Within r2SCAN, SrAu10Al2 intermetallic (#69) is found to have an E_hull of 4 meV/atom, a crystal binding energy relative to isolated atoms of 3.70 eV atom⁻¹, an electronic density of states at the Fermi level N(EF) of 0.26 per eV per atom, an unrenormalized Sommerfeld coefficient γ0 of 7.8 mJ/(mol K²), a density ρ of 14.19 g cm⁻³ and a formation energy E_f calculated with spin–orbit coupling (SOC) of -0.374 eV atom⁻¹.

Within r2SCAN, PdIn3 (Cmcm) is found to have an E_hull of 47 meV/atom, a crystal binding energy relative to isolated atoms of 3.16 eV atom⁻¹, an electronic density of states at the Fermi level N(EF) of 0.29 per eV per atom, an unrenormalized Sommerfeld coefficient γ0 of 2.76 mJ/(mol K²) and a density ρ of 8.63 g cm⁻³.

Within PBEsol+DMFT, V6C3B (R3) (on the lattice of V6C3N) is found to have a coefficient of the T-linear term in the electronic heat capacity of 16.25 mJ/(mol K²).

ScRuPdAl intermetallic (#216) was studied in r2SCAN, where its E_hull equals 48 meV/atom, its crystal binding energy relative to isolated atoms equals 5.36 eV atom⁻¹, its electronic density of states at the Fermi level N(EF) equals 0.18 per eV per atom, its unrenormalized Sommerfeld coefficient γ0 equals 1.68 mJ/(mol K²) and its density ρ equals 7.67 g cm⁻³.

Cd2OS (#122) was studied in r2SCAN, where its heat capacity at 50 K and constant volume equals 31.6 J/(mol K), its heat capacity at 100 K and constant volume equals 54.0 J/(mol K), its heat capacity at 200 K and constant volume equals 79.2 J/(mol K), its heat capacity at 298 K and constant volume equals 88.8 J/(mol K), its heat capacity at 600 K and constant volume equals 96.8 J/(mol K) and its heat capacity at 1000 K and constant volume equals 98.8 J/(mol K).

Within r2SCAN, Y3MnIr8 intermetallic (#160) is found to have an E_hull of 58 meV/atom, a crystal binding energy relative to isolated atoms of 6.73 eV atom⁻¹, an electronic density of states at the Fermi level N(EF) of 0.76 per eV per atom, an unrenormalized Sommerfeld coefficient γ0 of 21.6 mJ/(mol K²), a density ρ of 14.76 g cm⁻³ and a formation energy E_f calculated with spin–orbit coupling (SOC) of -0.687 eV atom⁻¹.

InY6P2Se3 (#12) was studied in r2SCAN, where its E_hull equals 57 meV/atom, its crystal binding energy relative to isolated atoms equals 5.21 eV atom⁻¹, its electronic density of states at the Fermi level N(EF) equals 0.30 per eV per atom, its unrenormalized Sommerfeld coefficient γ0 equals 8.4 mJ/(mol K²) and its density ρ equals 5.31 g cm⁻³.

Within r²SCAN+rVV10, amorphous P10Se77S13 (remark: a learned potential made the glass) is found to have a vibrational entropy at 300 K of 4.96 k_B per atom and a zero-point energy per atom of 29.9 meV/atom.

Ti5Si (titanium silicide) (#155) was studied in r²SCAN+DMFT at 600 K with a fixed double counting, where its spectral weight on magnetic ions normalised to the total at the poorer edge of the DMFT energy gap, assigned 0 if there is no gap or a broad band sets it equals 0.00 % and its electronic heat capacity coefficient by DMFT equals 11.4 mJ/(mol K²).

Within r2SCAN, Ta6Mn7 intermetallic (#166) is found to have an E_hull of 36 meV/atom, a crystal binding energy relative to isolated atoms of 5.50 eV atom⁻¹, an electronic density of states at the Fermi level N(EF) of 0.83 per eV per atom, an unrenormalized Sommerfeld coefficient γ0 of 25.3 mJ/(mol K²), a density ρ of 12.6 g cm⁻³ and a formation energy E_f calculated with spin–orbit coupling (SOC) of -0.091 eV atom⁻¹.

Hg5Sb2Br5 (P-1) was studied in r²SCAN+rVV10, where its E_hull equals 112 meV/atom, its crystal binding energy relative to isolated atoms equals 1.70 eV atom⁻¹, its electronic density of states at the Fermi level N(EF) equals 0.12 per eV per atom, its unrenormalized Sommerfeld coefficient γ0 equals 3.4 mJ/(mol K²), its density ρ equals 7.56 g cm⁻³ and its formation energy E_f calculated with spin–orbit coupling (SOC) equals -0.295 eV atom⁻¹.

Within r2SCAN, Al2B3P5 (#44) is found to have a lowest Γ-point phonon frequency excluding acoustic modes (imaginary reported as negative) of 123.0 cm⁻¹, a direction-averaged CLTE at 300 K of 3.117 10⁻⁶/K, a Grüneisen γ(300 K) of 0.585, a constant-pressure heat capacity (Cp) at 300 K of 175.1 J/(mol K) and an entropy at 298.15 K of 145.4 J/(mol K).

Ba2As (barium arsenide) (#225) was studied in PET-OMAD-S (machine-learned potential), where its lowest Γ-point phonon frequency excluding acoustic modes (imaginary reported as negative) equals 94.96 cm⁻¹, its direction-averaged CLTE at 300 K equals 7.145 10⁻⁶/K, its Grüneisen γ(300 K) equals 0.642, its constant-pressure heat capacity (Cp) at 300 K equals 73.86 J/(mol K) and its entropy at 298.15 K equals 143.07 J/(mol K).

CdAl2SeS3 (P1) was studied in r2SCAN, where its heat capacity at 50 K and constant volume equals 42.0 J/(mol K), its heat capacity at 100 K and constant volume equals 84.7 J/(mol K), its heat capacity at 200 K and constant volume equals 133.0 J/(mol K), its heat capacity at 298 K and constant volume equals 152.6 J/(mol K), its heat capacity at 600 K and constant volume equals 168.7 J/(mol K) and its heat capacity at 1000 K and constant volume equals 172.2 J/(mol K).

Experiment gives NiSe2 (Pa-3) a Sommerfeld coefficient of 8.49 mJ/(mol K²) (by heat capacity). kullerudite (nickel diselenide) (NiSe2) was studied in PBEsol+DMFT, where its coefficient of the T-linear term in the electronic heat capacity equals 5.208 mJ/(mol K²).

Within r2SCAN, ZrPd2Pt8 (C2/m) is found to have an E_hull of 18 meV/atom, a crystal binding energy relative to isolated atoms of 5.82 eV atom⁻¹, an electronic density of states at the Fermi level N(EF) of 1.14 per eV per atom, an unrenormalized Sommerfeld coefficient γ0 of 29.6 mJ/(mol K²), a density ρ of 18.01 g cm⁻³ and a formation energy E_f calculated with spin–orbit coupling (SOC) of -0.414 eV atom⁻¹.

Within PBEsol+DMFT, an atomically thin sheet of VSnS4 (vanadium tin sulfide) (#12) (2 layers) is found to have a coefficient of the T-linear term in the electronic heat capacity of 18.612 mJ/(mol K²).

Within PBEsol+DMFT, MoW3 intermetallic (#71) (on the lattice of TaW3) is found to have a coefficient of the T-linear term in the electronic heat capacity of 4.652 mJ/(mol K²).

As measured, Fe (α, Im-3m) has a Sommerfeld coefficient of 4.98 mJ/(mol K²) (low-temperature specific heat). elemental iron (Fe) (#225) was studied in PBEsol+DMFT, where its coefficient of the T-linear term in the electronic heat capacity equals 7.247 mJ/(mol K²).

Within r²SCAN+rVV10, amorphous (HfO2)0.895(Al2O3)0.105 (remark: a learned potential made the glass) is found to have a vibrational entropy at 300 K of 2.30 k_B per atom and a zero-point energy per atom of 71.3 meV/atom.

Within r2SCAN, Ta6PtSb (Pm-3) is found to have an E_hull of 76 meV/atom, a crystal binding energy relative to isolated atoms of 7.24 eV atom⁻¹, an electronic density of states at the Fermi level N(EF) of 1.21 per eV per atom, an unrenormalized Sommerfeld coefficient γ0 of 22.88 mJ/(mol K²), a density ρ of 16.34 g cm⁻³ and a formation energy E_f calculated with spin–orbit coupling (SOC) of -0.257 eV atom⁻¹.

Within r²SCAN+rVV10, harmonic, MgSi2B2O8 (P-1) is found to have an upper-to-lower edge frequency ratio of the lowest phonon band gap (r2SCAN, 1 if no gap) of 1.02, a r2SCAN ZPE of 109.7 meV/atom and a vibrational contribution to the entropy at 298 K using the r²SCAN functional of 133 J/(mol K).

Within r2SCAN, Mg3Ti2O7 (magnesium titanium oxide) (#36) is found to have a vibrational contribution to the entropy at 50 K of 6 J/(mol K), a vibrational contribution to the entropy at 100 K of 34 J/(mol K), a vibrational contribution to the entropy at 200 K of 115 J/(mol K), a vibrational contribution to the entropy at 298 K of 193 J/(mol K), a vibrational contribution to the entropy at 600 K of 371 J/(mol K) and a vibrational contribution to the entropy at 1000 K of 516 J/(mol K).

Ga2MgSiAs4 (#121) was studied in r2SCAN, where its vibrational contribution to the entropy at 50 K equals 25.6 J/(mol K), its vibrational contribution to the entropy at 100 K equals 78.4 J/(mol K), its vibrational contribution to the entropy at 200 K equals 173.6 J/(mol K), its vibrational contribution to the entropy at 298 K equals 242.4 J/(mol K), its vibrational contribution to the entropy at 600 K equals 375.2 J/(mol K) and its vibrational contribution to the entropy at 1000 K equals 475.2 J/(mol K).

Within r2SCAN, La2IrAuZn4 intermetallic (#38) is found to have an E_hull of 35 meV/atom, a crystal binding energy relative to isolated atoms of 3.59 eV atom⁻¹, an electronic density of states at the Fermi level N(EF) of 0.50 per eV per atom, an unrenormalized Sommerfeld coefficient γ0 of 9.36 mJ/(mol K²), a density ρ of 9.59 g cm⁻³ and a formation energy E_f calculated with spin–orbit coupling (SOC) of -0.555 eV atom⁻¹.

Sr8PN2 (#12) was studied in r²SCAN+rVV10, where its E_hull equals 130 meV/atom, its crystal binding energy relative to isolated atoms equals 3.17 eV atom⁻¹, its electronic density of states at the Fermi level N(EF) equals 0.21 per eV per atom, its unrenormalized Sommerfeld coefficient γ0 equals 5.5 mJ/(mol K²) and its density ρ equals 2.71 g cm⁻³.

Within r2SCAN, CaCo2Sn2 intermetallic (#12) is found to have an E_hull of 219 meV/atom, a crystal binding energy relative to isolated atoms of 3.72 eV atom⁻¹, an electronic density of states at the Fermi level N(EF) of 0.49 per eV per atom, an unrenormalized Sommerfeld coefficient γ0 of 5.75 mJ/(mol K²), a density ρ of 6.41 g cm⁻³ and a formation energy E_f calculated with spin–orbit coupling (SOC) of -0.110 eV atom⁻¹.

Within r2SCAN, Ba2PtGe (barium platinum germanide) (#38) is found to have an E_hull of 60 meV/atom, a crystal binding energy relative to isolated atoms of 4.20 eV atom⁻¹, an electronic density of states at the Fermi level N(EF) of 0.42 per eV per atom, an unrenormalized Sommerfeld coefficient γ0 of 3.92 mJ/(mol K²), a density ρ of 7.05 g cm⁻³ and a formation energy E_f calculated with spin–orbit coupling (SOC) of -0.772 eV atom⁻¹.

Ti3Nb13 intermetallic (#38) was studied in r2SCAN, where its E_hull equals 23 meV/atom, its crystal binding energy relative to isolated atoms equals 6.08 eV atom⁻¹, its electronic density of states at the Fermi level N(EF) equals 1.50 per eV per atom, its unrenormalized Sommerfeld coefficient γ0 equals 56.8 mJ/(mol K²) and its density ρ equals 7.85 g cm⁻³.

Within r²SCAN+DMFT at 600 K with a fixed double counting, Ti6Ni7Al16 intermetallic (#225) is found to have a spectral weight on magnetic ions normalised to the total at the poorer edge of the DMFT energy gap, assigned 0 if there is no gap or a broad band sets it of 0.00 % and an electronic heat capacity coefficient by DMFT of 25.2 mJ/(mol K²).

Within r²SCAN, quasi-harmonic to first order, at constant pressure, with the electrons' part, if any, GaCr4Te8 (gallium chromium telluride) (#216) is found to have a Cp(300 K) from r2SCAN of 317 J/(mol K).

Within r2SCAN, PrCo9Si4 (praseodymium cobalt silicide) (#140) is found to have an E_hull of 0.0 meV/atom, an electronic density of states at the Fermi level N(EF) of 0.39 per eV per atom, an unrenormalized Sommerfeld coefficient γ0 of 12.9 mJ/(mol K²), a density ρ of 7.56 g cm⁻³ and a net magnetic moment excluding 4f moments of 10.15 μB per formula unit.